Computed values

HgGeSe (C2/m) by r²SCAN + SOC (remark: The undoped crystal's own electrons and holes change the coefficient by 10 μV/K or more up to 10²⁰ per cm³ at 300 K, up to 10²⁰ at 600 K and up to 10²⁰ at 900 K, and the second set's often at heavier doping and lower temperature too. Those values, of which some even have their sign reversed, hang on the overlap, and on giving electrons and holes the same relaxation time. r2SCAN can close a real gap. HSE06 gives these bands no gap) -> undoped Seebeck coefficient with scattering by density of states (300 K) 22 μV/K, undoped Seebeck coefficient with scattering by density of states (600 K) 25 μV/K, undoped Seebeck coefficient with scattering by density of states (900 K) 23 μV/K
Rb2MnO3 (Cmcm) by r²SCAN+U -> isochoric specific heat at 298 K 0.455 J/(g K)
Ga2Zn3Y (C2/m) by r2SCAN meta-GGA -> electrons per atom (filled shells, Ga 4p) 3.1, band centre from the Fermi level (filled shells, Ga 4p) -3.20 eV
AlHg2CuTe4 (Pmn21) by r²SCAN + SOC (remark: The undoped crystal's own electrons and holes change the coefficient by 10 μV/K or more up to 10¹⁸ per cm³ at 600 K and up to 10¹⁹ at 900 K, and the second set's often at heavier doping and lower temperature too. Those values, of which some even have their sign reversed, hang on the gap, and on giving electrons and holes the same relaxation time. r2SCAN usually makes a gap too narrow. HSE06 gives these bands a gap of 0.80 eV) -> undoped Seebeck coefficient (a, 900 K) -178 μV/K, undoped Seebeck coefficient (b, 600 K) -254 μV/K, undoped Seebeck coefficient (b, 900 K) -194 μV/K
MnLaB4 (Pbam) by r2SCAN meta-GGA -> electrons per atom (filled shells, B 2p) 2.5, band centre from the Fermi level (filled shells, B 2p) -4.01 eV
IrCdKCl6 (P312) by r²SCAN+rVV10 -> calculated least direct gap with spin-orbit coupling 2.38 eV
PtGeSe (Pca21) by r2SCAN meta-GGA -> calculated least direct gap 1.18 eV, calculated band gap with spin-orbit coupling 0.60 eV
RuCrBa2O6 (Fm-3m) by r2SCAN meta-GGA -> volume 13 Å³/atom
BiOF (001) (P4/nmm) grown on MgS (100) (Fm-3m), lattice match 2 by r²SCAN+rVV10 -> work of separation 0.529 J/m², shortest distance across 2.11 Å, interface dipole -0.983 eV
turquoise (CuAl6(PO4)4(OH)8·4H2O) by r²SCAN+U -> volume 8 Å³/atom
Na6ZnS4 (P63mc) by r2SCAN meta-GGA -> nearest neighbours (Zn–S) 2.35 Å, nearest neighbours (Na–S) 2.73 Å
Pd4Ca3Ge4 (Immm) by r2SCAN meta-GGA -> mean on site force constant (Ca) 53 N/m, mean on site force constant (Pd) 104 N/m, mean on site force constant (Ge) 130 N/m
PdCoO2 (01−12) with a Pt3Sn (111) overlayer by r²SCAN+rVV10 -> work of separation 1.76 J/m², work of adhesion (at most twice the metal's surface energy) 1.76 J/m², spacing 1.99 Å
Rb2BeTe2 (Ibam) by r²SCAN+rVV10 -> field gradient Vzz (Rb) -2.35 ×10²¹ V/m², field gradient's asymmetry (Rb) 0.80, quadrupole coupling size (Rb) 7.57 MHz, highest NQR line (Rb) 4.17 MHz, field gradient Vzz (Be) 0.039 ×10²¹ V/m², field gradient's asymmetry (Be) 0.44
PtTe2 (P-3m1), +1% biaxial strain in the (0001) plane by DFT (PBEsol) -> volume 24 Å³/atom; vs experiment: unstrained PtTe2 (P-3m1): volume 24.43 Å³/atom (diffraction)
pyrochlore Ru2Dy2O7 by r2SCAN meta-GGA -> bulk modulus 213 GPa
Sb2Te3 (0001) (R-3m) on a MgAl2C2 (0001) (P-3m1) substrate by r²SCAN+rVV10 with HSE06 band edges -> valence offset (film less substrate) 0.0401 eV, conduction offset (film less substrate) -2.27 eV
Rh5Y4Ca (P4/mmm) by r2SCAN meta-GGA -> unscreened plasma energy of free electrons 4.74 eV, least unscreened plasma energy over polarisations 4.54 eV, lowest plasmon 11.23 eV, plasmonic quality −ε1/ε2 at 633 nm 0.60, sunlight absorbed by an opaque piece 39 %, daylight through a 10 nm film 46 %
AlCo4Ti5 (P4/mmm), -2% (110) biaxial strain by PET-OMat-S (machine-learned potential) -> volume 14 Å³/atom
ReTiO4 (I41md) by r²SCAN+U -> bulk modulus 251 GPa
ordered SrSi0.5Ge0.5H6 (R-3m), +1.2% (0001) biaxial strain by vdW-DF-cx -> calculated band gap 0.9 eV
Ba(IO3)2·H2O (C2/c) by vdW-DF3-opt2 -> formation energy -1.2 eV/atom; vs experiment: formation enthalpy -1337 kJ/mol for Ba(IO3)2(H2O), or -1.155 eV/atom (monoclinic, 298 K)
Sn3PdO8 (Cmmm) by HSE06 hybrid DFT -> calculated band gap 2.4 eV
Ir2BaGe2 (I4/mmm) by r2SCAN meta-GGA -> permittivity at 633 nm (ε1) 1.5, permittivity at 633 nm (ε2) 15
Zn2MgSe3 (Cc), Li atom occupying a Mg lattice site by r²SCAN, against HSE06's band edges -> defect's acceptor level, above the valence-band top 0.42 eV, defect's deepest level, from the nearer band edge 0.42 eV
finnemanite (Pb5As3O9Cl) by r²SCAN shifted to the HSE06 gap -> refractive index at 589 nm (across c) 2.26, refractive index at 589 nm (along c) 2.28; vs experiment: refractive index 2.295 (finnemanite, single crystal, at 589 nm, in the basal plane), refractive index 2.285 (finnemanite, single crystal, at 589 nm, along c)
Sr3Tl2Cl8 (C2/m) by HSE06 hybrid DFT -> calculated band gap 5.3 eV
MoCrP8 (C2) by DFT (PBEsol) -> density of states within about 0.2 eV of the Fermi level 0.130 states/eV per atom
IrRu2La6 (C2/m) by r2SCAN meta-GGA -> states at the Fermi level 0.80 per eV per atom
BiCa2F (P21/c), Bi vacancy, at the chemical potential limit most favorable to the defect by r²SCAN+rVV10 with HSE06 band edges -> formation energy with Fermi level in mid gap 1.44 eV
Au3Pt2La4 (P-3m1) by r2SCAN meta-GGA -> resistivity times mean free path along worst axis 30.5 ×10⁻¹⁶ Ω m²
C6H20N2O9Pt (P-1) by r²SCAN+rVV10 -> mean electron effective mass 38.00 m_e